| Formula | Space group | Functional | Mean atomic volume [Å³ per atom] | measured |
|---|---|---|---|---|
| A15 Nb3Ga | Pm-3n | MS-B86bl | 17.1 | volume = 17.21 Å³/atom (diffraction) |